DFT results

* AsBiCa₂In (P2₁/m): r2SCAN+rVV10 bulk modulus B<sub>0</sub> 48 GPa
* Ta<sub>2</sub>Nb<sub>3</sub>B<sub>6</sub> (Cmmm): DFT-r2SCAN bulk modulus B<sub>0</sub> 291 GPa
* LiMn3Te4 (Pm-3m): DFT-r2SCAN bulk modulus B<sub>0</sub> 53 GPa
* Fe<sub>3</sub>Pd<sub>3</sub>Pt<sub>2</sub> (C222): DFT-r2SCAN bulk modulus B<sub>0</sub> 202 GPa
* In<sub>3</sub>BiTa<sub>4</sub>O<sub>16</sub> (P1): DFT-PBEsol bulk modulus B<sub>0</sub> 152 GPa
* alpha-scandium: PBE+D3 bulk modulus B<sub>0</sub> 58 GPa [experimental value: bulk modulus = 56.6 GPa (CRC Handbook value)]
* V<sub>5</sub>Se<sub>4</sub> (C2/m): DFT-r2SCAN bulk modulus B<sub>0</sub> 61 GPa
* TiCuZn (P4mm): DFT-PBEsol bulk modulus B<sub>0</sub> 128 GPa